Calculated properties

Formula, Space group, Case, Theory, Remark, Result, expt.
titanium gold indium carbide Ti4AuInC2, P-6m2, -, r2SCAN meta-GGA, -, volume per atom 14.4 Å³/atom, -
Mn2ZrGe4O12, P4/nbm, -, r²SCAN+U, -, E_hull 0.0 meV/atom; crystal density 4.97 g/cm³, -
YAG (Y3Al5O12), -, for T = 600 K, r2SCAN meta-GGA, -, phononic part of the thermal conductivity 5.1 W/m-K; lattice thermal conductivity κl in the absence of isotopic disorder 5.1 W/m-K; lattice thermal conductivity at a grain size of 100 nm 3.5 W/m-K; lattice thermal diffusivity (D_lat) 1.5 mm²/s; constant-volume volumetric heat capacity ρc_v 3.45 MJ/(m³ K); heat-capacity-weighted mean anharmonic linewidth relative to frequency (%) 2.8, -
BaTeSe, Imm2, "Va_Ba^{0} (next to 3 Se and 4 Te), simulation box of 36 atoms", TM, -, average DOS within approximately ±0.4 eV of the Fermi level 0.262 states/eV per atom, -
strontium zinc oxide Sr3ZnO4, Cmmm, -, r2SCAN meta-GGA, -, 3d-projected electron count per Zn site in the occupied bands 10; centroid of the occupied Zn 3d PDOS (E_VBM = 0) -5.14 eV; 2p-projected electron count per O site in the occupied bands 5.3; centroid of the occupied O 2p PDOS (E_VBM = 0) -1.12 eV, -
strontium lead chromium oxide SrPbCr2O8, P-3m1, -, r²SCAN shifted to the HSE06 gap, -, ordinary-ray index of refraction at a wavelength of 589 nm 2.17; refractive index along the c axis at 589 nm 2.16, -
TlTiO(PO4), Pnna, -, r2SCAN meta-GGA, -, volume per atom 13.8 Å³/atom, "TlTiO(PO4) (Pna21): volume 13.72 Å³/atom (293 K, diffraction)"
molybdenum iodide MoI3, P63/mcm, -, r²SCAN+U+rVV10, -, bulk modulus divided by modulus of rigidity 2.00; longitudinal wave velocity 2.00 km/s; transverse elastic wave velocity vt 1.09 km/s; mean sound speed 1.22 km/s; T_Debye 108 K; lower limit of lattice thermal conductivity 0.21 W/m-K, -
calcium zinc oxide Ca3ZnO4, P4/mmm, -, r2SCAN meta-GGA, -, calculated band-gap energy 3.00 eV, -
iron platinum nitride Fe7PtN2, Fm-3m, -, r2SCAN meta-GGA, -, formation energy per atom -0.14 eV per atom, -
silver indium gallium selenide Ag2InGaSe4, I-4, negative charge carriers (e⁻), r²SCAN + SOC, "The undoped crystal's own electrons and holes change the coefficient by 10 μV/K or more up to 10¹⁸ per cm³ at 900 K, and the second set's often at heavier doping and lower temperature too. Those values hang on the gap, and on giving electrons and holes the same relaxation time. r2SCAN usually makes a gap too narrow. HSE06 gives these bands a gap of 1.15 eV", maximum S²σ/τ at 300 K 1.1 ×10¹⁰ W/(m K² s); maximum S²σ/τ at 600 K 3.1 ×10¹⁰ W/(m K² s); maximum S²σ/τ at 900 K 5.6 ×10¹⁰ W/(m K² s), -
Ca2FeO3Cl, P4/nmm, -, HSE06 hybrid DFT, -, calculated band-gap energy 3.88 eV, "optical gap 2.19 eV (from a direct-gap Tauc fit, at an unstated temperature, by optical absorption)"
strontium iron fluoride Sr2FeF6, P21/c, -, r²SCAN+U, -, K0 45 GPa, -
RbZn2(BO3)Br2, R32, -, r2SCAN meta-GGA, signs depend on the cell's orientation, Pockels tensor component r11 -0.49 pm/V; Pockels tensor component r41 0.02 pm/V, -
thallium indium tantalum chloride Tl2InTaCl8, P2/m, -, r²SCAN+rVV10 shifted to the HSE06 gap, -, RI (long-wavelength limit) 2.28; high-frequency dielectric constant ε∞ 5.18; long-wavelength Δn 0.700; Δn at 589 nm 1.363; direct-transition absorption onset at α = 1 × 10⁴ cm⁻¹ 1.35 eV; calculated E_onset − Eg 0.00 eV, -
Ra2InZrO6, Fm-3m, -, r2SCAN meta-GGA, -, formation energy per atom -2.74 eV per atom, -